Boltzmann equation in r²SCAN run on Ca2MgIrO6 (P21/c) finished: fraction of the phonon thermal conductivity carried by interband tunneling at room temperature (r2SCAN BTE) = 7.15 %, mean relative spectral width of the phonon modes at room temperature from Boltzmann transport theory at the r²SCAN level = 1.97 %
DFT-r2SCAN run on Ti6MnCo5 (Immm) finished: plasma energy = 3.49 eV, rms electron group velocity at EF = 3.38 ×10⁵ m/s, ρλ = 14.9 ×10⁻¹⁶ Ω m², min. plasma freq. = 3.09 eV, maximum plasma frequency = 3.77 eV, ρ0λ along the best axis = 13.0 ×10⁻¹⁶ Ω m²
r²SCAN+D4 run on tetradymite-type Sb2Te2Se finished: compression modulus = 28 GPa [experiment: bulk modulus 44 GPa (powder, high-pressure X-ray diffraction)]
r²SCAN+rVV10 shifted to the HSE06 gap run on C10H4CuN5O2 (P-1) finished: calculated offset of the absorption onset above the band gap = 0.05 eV, direct optical absorption onset E_onset at 10 μm⁻¹ = 2.14 eV, photovoltaic efficiency limit of a 0.5 μm film from direct optical transitions = 23.4 %
DFT-r2SCAN run on Ta3Zn2N (P4_132, no. 213) finished: optical reflectivity R at 450 nm = 50 %, optical reflectivity R at 550 nm = 55 %, optical reflectivity R at 633 nm = 55 %, optical reflectivity R at 650 nm = 55 %
DFT-HSE06 run on GeAs2O4 (P2_1/c, no. 14), native arsenic interstitial (As_i) (remark: further charges may be stable) finished: acceptor ionization energy (0/1-) = 1.62 eV, (0/1-) level's depth below the conduction band minimum = 2.36 eV, (1-/3-) level relative to the valence band maximum = 2.83 eV, (1-/3-) level's depth below the conduction band minimum = 1.15 eV
HLE16 run on CsRbNaAlH6 (F-43m, no. 216), +0.5% equibiaxial strain in (001) finished: mean clamped-ion dielectric constant = 2.890, polarization-averaged long-wavelength refractive index = 1.700, Δn (ne − no) = -0.002
r²SCAN+rVV10 run on rhombohedral BaGeF6 (01-12)/monoclinic MgWO4 (110) stack finished: separation work = 1.32 J/m2, smallest cross-interface atomic separation = 2.03 Å, interfacial dipole shift = -1.04 eV
r²SCAN+U run on Ba5Nd8Mn4O21 (I4/m, no. 87), absolute temperature 300 K finished: phonon frequency below which 50% of the heat is carried = 55 cm-1, phonon frequency below which 90% of the heat is carried = 331 cm-1
r²SCAN+U+rVV10 shifted to the HSE06 gap run on Cs3WCl7 (P4/mbm) finished: calculated offset of the absorption onset above the band gap = 1.35 eV, direct optical absorption onset E_onset at 10 μm⁻¹ = 3.93 eV, 589 nm absorption coefficient due to k-conserving transitions = 0.045 per μm, photovoltaic efficiency limit of a 0.5 μm film from direct optical transitions = 4.1 %
r²SCAN+rVV10 run on Bi (0001)–1L Bi2Te3 interface finished: Wad (unrelaxed) = 0.433 J/m2, interfacial separation d_int = 2.63 Å, work function Φ of the contact = 3.94 eV, change in E_vac after adding the 2D layer = 0.326 eV
DFT-r2SCAN run on Pd4Se (P-42_1c, no. 114) finished: αV/3 at 100 K = 11.2 ppm/°C, αV/3 at 200 K = 13.9 ppm/°C, αV/3 at room temperature = 14.6 ppm/°C, αV/3 at 400 K = 14.9 ppm/°C, αV/3 at 500 K = 15.0 ppm/°C, αV/3 at 700 K = 15.2 ppm/°C